DFT results

With DFT (r2SCAN), we obtain for monoclinic Ca₃PaPu₂N₆ in C2/m, monoclinic a mean Ca Bader volume of 12.5 Å^3, a mean Pa Bader volume of 16.7 Å^3, a mean Pu Bader volume of 17.5 Å^3 and a mean N Bader volume of 15.9 Å^3. Calculations on rhombohedral LuCuO₂ in R3̄m, rhombohedral (+2% equibiaxial strain in (101̄0)) with DFT (r2SCAN) yield an E_strained − E_unstrained of 10.18 meV atom⁻¹ and a direction-averaged in-plane stress σip (positive for tension) of 5.508 GPa. With hybrid DFT (HSE06), we obtain for monoclinic RbBe₂F₅ in C2, monoclinic a calculated smallest direct gap of 9.60 eV and a calculated fundamental gap including spin–orbit effects of 9.59 eV. With DFT (r2SCAN), we obtain for Zr2Pt2InSb in I-42d a me* in the ab plane of 1.0 mₑ and an electron effective mass along c of 0.82 mₑ. Calculations on BaTi2Te4 in C2/m (double counting: fixed, bands: r2scan, kelvin: 600) with r2SCAN+DMFT at 600 K with a fixed double counting, paramagnetic yield a DMFT spectral gap in the paramagnetic state of 0.0 eV, a maximum single-axis long-lived local moment of the paramagnetic phase from DMFT of 0.70 μ_B and a largest single-axis instantaneous local moment from dynamical mean-field theory of 1.63 μ_B. Calculations on orthorhombic Ce₄O₄Se₃ in Amm2, orthorhombic with DFT (r2SCAN) yield a DOS at the Fermi level of 0.37 per eV per atom. With r2SCAN+U, we obtain for SnVSbO6 in P-31c a mean combined spin moment of each V atom and the polarization it induces of 2 μ_B. Calculations on MgBe2As2 in P-3m1 with DFT (r2SCAN) yield a me* in the ab plane of 0.37 mₑ and an electron effective mass along c of 0.24 mₑ. With DFT (r2SCAN), we obtain for orthorhombic CaTiO3 in Pnma a volume per atom of 11 Å³ per atom. Measurements on it find a volume of 11.18 Å³/atom (diffraction). With r2SCAN + spin-orbit coupling, we obtain for conduction electrons in monoclinic KTbGeS₄ in P2₁, monoclinic a thermoelectric power at 300 K and a carrier density of 1e+18 cm⁻³ of -601 uV/K, a thermoelectric power at 300 K and a carrier density of 1e+19 cm⁻³ of -404 uV/K, a thermoelectric power at 300 K and a carrier density of 1e+20 cm⁻³ of -215 uV/K and a thermoelectric power at 300 K and a carrier density of 1e+21 cm⁻³ of -62 uV/K. With r2SCAN shifted to the HSE06 gap, we obtain for BaNb2O6 in Pmma an E_onset (direct absorption, α = 1/μm) of 3.91 eV, a calculated E_onset − Eg of 0.64 eV, an E_onset (direct absorption, α = 10/μm) of 4.23 eV, a linear absorption coefficient (direct transitions, 589 nm) of 0.00 per μm and an ideal solar cell efficiency η (thickness L = 0.5 μm, direct absorption) of 0.1 %. With DFT (r2SCAN), we obtain for hexagonal Sr₅Al₅Si in P6̄m2, hexagonal an unscreened Drude plasma frequency ħω_p of 2.46 eV, a lowest of the three principal unscreened plasma energies of 2.34 eV, a lowest-energy plasmon of 11.48 eV, a fraction of incident sunlight absorbed by an opaque specimen of 47 %, a luminous transmittance T_lum for a 10 nm thin film of 24 % and a spectral width of the indefinite-permittivity range of 0.00 eV. With DFT (r2SCAN), we obtain for monoclinic RbEuP₄O₁₂ in P2₁/c, monoclinic a magnetic moment per atom of 0.3 μ_B/atom. With DFT (r2SCAN), we obtain for KIrF6 in R-3m (remark: doubtful) a CBM effective mass of 6.19 mₑ. With DFT (r2SCAN), we obtain for orthorhombic BaPd₃F₉ in C222₁, orthorhombic a magnetic moment per atom of 0.0 μ_B/atom. With r2SCAN+rVV10, we obtain for SrCuBiSb in P4/nmm a calculated fundamental gap including spin–orbit effects of 0.00 eV. With DFT (r2SCAN), we obtain for tetragonal CaZrNbIr₂ in I4̄m2, tetragonal a mean Ca Bader volume of 14.3 Å^3, a mean Zr Bader volume of 14.8 Å^3, a mean Nb Bader volume of 16.9 Å^3 and a mean Ir Bader volume of 30.6 Å^3. With DFT (r2SCAN), we obtain for orthorhombic MgCu₃(121) surface in Pmmn, orthorhombic a work function of 4.1 eV. Calculations on rhombohedral SrIn₂SnCl₆ in R3, rhombohedral with r2SCAN+rVV10 yield an energy offset between the first and second valence bands of 0.10 eV. With DFT (r2SCAN), we obtain for monoclinic SrGa₂O₄ in P2₁, monoclinic a pressure derivative of the band gap of 31.4 meV/GPa, a calculated dE_g/d ln V of -2.24 eV, a calculated direct band gap deformation potential ∂Eg,dir/∂ln V of -2.24 eV and a bulk modulus of elasticity of 71.2 GPa. Calculations on triclinic C₁₄H₁₆N₂O₈Zn(010) surface in P1̄, triclinic (O-terminated, with 2 H, a half layer of H, O and CH beneath, from the bulk band edges) with hybrid DFT (HSE06) yield an E_vac − E_CBM of 4.3 eV. Calculations on P2₁/c Pd₇Se₂ (001)/F4̄3m gallium arsenide (110) with r2SCAN+rVV10 yield a minimum atom–atom distance between film and substrate of 2.40 angstrom and an interface dipole Δ of 0.27 eV. With DFT (r2SCAN), we obtain for monoclinic Cr₂VTe₄ in C2/m, monoclinic a magnetic moment per atom of 1.3 μ_B/atom. With hybrid DFT (HSE06), we obtain for monoclinic ZnPbHg₄S₂Se₄ in Cm, monoclinic a calculated Eg^dir of 1.448 eV.